Simulation summary

With r²SCAN+rVV10, we obtain for C₂₀H₂₀N₆O₈Zn (P1̄, triclinic) a heat of formation of -0.37 eV atom⁻¹.
With vdW-DF-cx, we obtain for YRu₂Zn₃ (P6/mmm, hexagonal) a heat of formation of -0.22 eV atom⁻¹.
Calculations on BaY2CuO5 (Pnma) with BLYP yield a heat of formation of -2.81 eV atom⁻¹. When it is measured, the formation enthalpy is -2660 kJ/mol (orthorhombic Pnma, 298 K, dissolution calorimetry).
With r²SCAN+D4, we obtain for Cd₃MgSe₂S₂ (R3m, rhombohedral) (4:4 superlattice) (remark: doubtful: it includes the strain energy of another functional's geometry) a heat of formation of -0.97 eV atom⁻¹.